First-principles data

Task: estimate the DFT (r2SCAN) result for tetragonal Ti4MnBi2 (I4/mcm, #140).
Answer: E_hull 0.0 meV per atom, crystal binding energy relative to isolated atoms 4.09 eV/atom, density of states at the Fermi level 0.38 per eV per atom, band-structure Sommerfeld coefficient γ_band 6.30 mJ/(mol K²), crystallographic density Dx 7.87 g/cm^3 and formation energy per atom including spin-orbit coupling -0.271 eV/atom
In experiments on it, the Sommerfeld coefficient is 56.98 mJ/(mol K²) (above the magnetic order at 1.9 K, from 10 to 18 K, from the heat capacity, on a single crystal).

Q: What does DFT (r2SCAN) give for Au2InSn (Pmmn)?
A: The E_hull is 0.0 meV per atom, the crystal binding energy relative to isolated atoms is 3.34 eV/atom, the density of states at the Fermi level is 0.29 per eV per atom, the band-structure Sommerfeld coefficient γ_band is 2.76 mJ/(mol K²), the crystallographic density Dx is 11.58 g/cm^3 and the formation energy per atom including spin-orbit coupling is -0.226 eV/atom.